Formula, Space group, Functional, Result, observed
triclinic Rb5Ti2F12, P1, r2SCAN+U, hole effective mass along a 21 m_e, -
CaBeB2O5, P21/c, r2SCAN, "m*_h,b 4.5 m_e; hole effective mass along a 5.9 m_e; out-of-plane hole effective mass (⊥ ab) 47 m_e", -
RbLiBaF4, Cmcm, r2SCAN, "c-axis hole mass m_h,c 2.3 m_e; hole effective mass along a 4.3 m_e", -
rhombohedral Te, R-3, r2SCAN+rVV10, "effective hole mass parallel to the ab plane 0.20 m_e; c-axis hole mass m_h,c 0.47 m_e", "Te (P3121): hole mass = 0.108 m_e (in the basal plane), hole mass = 0.26 m_e (along c)"